Task: estimate the r2SCAN result for cubic Gd1 Pt2 (space group Fd-3m).
Answer: crystal density 16.08 g/cm3, E_coh 6.27 eV/atom and density of states at the Fermi energy 0.48 per eV per atom

In the lab, BAs (F-43m) shows a volume of 13.63 Å³/atom (diffraction).
Task: estimate the PET-OMat-S (machine-learned potential) result for cubic boron arsenide (space group F-43m).
Answer: V/N 14.0 Å³/atom

Task: estimate the r2SCAN result for monoclinic Ag3 Nb4 O12 Rb1 (space group Cm).
Answer: net magnetic moment μ 0.00 μB/atom

Measurements on unstrained NiAs (NiAs type, P63/mmc) find a = 3.61, c = 5.03 Å (composition may deviate from nominal). Measurements on unstrained NiAs (hexagonal, P63/mmc) find a density of 7.57 g/cm³.
Task: estimate the PBEsol result for nickeline (NiAs) (space group P63/mmc) (-1.5% uniaxial strain along [0001]).
Answer: cell length a 3.617 angstrom, c-axis length 4.867 angstrom, crystal density 8.045 g/cm3, mean nearest-neighbour distance 2.417 angstrom, shortest bond length from Ni to its first coordination sphere 2.417 angstrom and d_max from Ni to its first coordination shell 2.434 angstrom

Task: estimate the r2SCAN result for trigonal Br2 Cl2 Os1 (space group P-31m).
Answer: maximum local magnetic moment 1.28 Bohr magnetons, saturation magnetisation μ_0M_s 0.00 T and E(lowest non-FM order) − E(FM) -55 meV per magnetic atom

As measured, AgF2 (alpha-AgF2, Pbca) has a band gap of 2.2 eV (ceramic, spectroscopic ellipsometry).
Task: estimate the r2SCAN result for tetragonal silver(II) fluoride (AgF2) (space group I-4m2).
Answer: calculated direct band gap 0.34 eV

Task: estimate the WC result for Li3Au (space group Fm-3m).
Answer: density of electronic states g(E) within roughly 0.2 eV on either side of the Fermi level 0.327 states/eV per atom and Fermi-surface average of vF 7.265 10⁵ m/s

Task: estimate the r2SCAN result for TbCoNiSi6 (space group Cmcm).
Answer: formation energy from the elements -0.45 eV/atom

Task: estimate the r2SCAN result for tetragonal Be1 Pd2 (space group I4/mmm).
Answer: bulk resistivity at room temperature 3.4 μΩ-cm

Q: What does r2SCAN+rVV10 give for brucite (magnesium hydroxide)?
A: The net magnetic moment μ is 0.00 μB/atom.

Experiment gives MgAu (Pm-3m) a volume of 17.48 Å³/atom (diffraction).
Task: estimate the PBEsol result for B2 MgAu.
Answer: V/N 17.3 Å³/atom

Task: estimate the r2SCAN result for monoclinic Ge1 S2 Sr1 (space group P21).
Answer: V/N 24.2 Å³/atom

Q: What does HSE06 give for monoclinic Ag1 Au1 Cl6 Rb2 (space group C2/m)?
A: The calculated direct band gap is 0.97 eV.

Task: estimate the r2SCAN result for rhombohedral Fe1 Mn3 Sc2 (space group R-3m).
Answer: V/N 16.5 Å³/atom

Q: What does GW (G0W0 from PBE) give for tetragonal N2 Sr2 Zn1 (space group I4/mmm) (biaxially strained by +2.25% in the (001) plane)?
A: The calculated minimum direct band gap is 1.655 eV.

Task: estimate the PBE result for rhombohedral B2 Co7 Hf3 (space group R-3m).
Answer: calculated band gap Eg 0.00 eV

Experimentally, Li2 Mn1 Se4 Sn1 (orthorhombic) has a density of 4.126 g/cm³ (X-ray density).
Q: What does r2SCAN give for orthorhombic Li2 Mn1 Se4 Sn1 (space group Pmn21)?
A: The crystal density is 4.10 g/cm3, the formation energy with respect to competing phases is -5 meV/atom and the E_coh is 3.44 eV/atom.

Q: What does r2SCAN give for MoRuAs2 (space group Pmn21)?
A: The crystal density is 9.20 g/cm3, the formation energy with respect to competing phases is 151 meV/atom, the E_coh is 4.62 eV/atom and the density of states at the Fermi energy is 0.82 per eV per atom.

Measurements on NbN (hexagonal) find a formation enthalpy of -55.9 kcal/mol (298 K).
Task: estimate the PBE result for anti-NiAs-type niobium nitride (remark: doubtful: it includes the strain energy of another functional's geometry).
Answer: formation energy from the elements -1.11 eV/atom

Experimentally, Y2O3 (Ia-3) has a cohesive energy of 7.257 eV per atom (heats of formation). Experimentally, Y2O3 (cubic, Ia-3) has a density of 5 g/cm³.
Task: estimate the r2SCAN result for Gd2S3-type yttria.
Answer: crystal density 5.86 g/cm3, formation energy with respect to competing phases 101 meV/atom and E_coh 7.12 eV/atom

Q: What does HSE06 give for tetragonal boron trioxide (B2O3) (space group P41212)?
A: The net magnetic moment μ is 0.00 μB/atom.

Q: What does r2SCAN+U give for orthorhombic Ho1 O3 V1 (space group Pnma)?
A: The crystal density is 7.87 g/cm3 and the formation energy with respect to competing phases is -47 meV/atom.

Task: estimate the PBEsol result for monoclinic Mn2 O1 S1 (space group P21/m).
Answer: wavenumber of the lowest-lying optical phonon at the Brillouin zone centre (negative if imaginary) 63.77 cm⁻¹

Q: What does vdW-DF-cx give for rhombohedral Br2 Mg2 Te1 (space group R-3m)?
A: The E_exf is 13.7 meV Å⁻².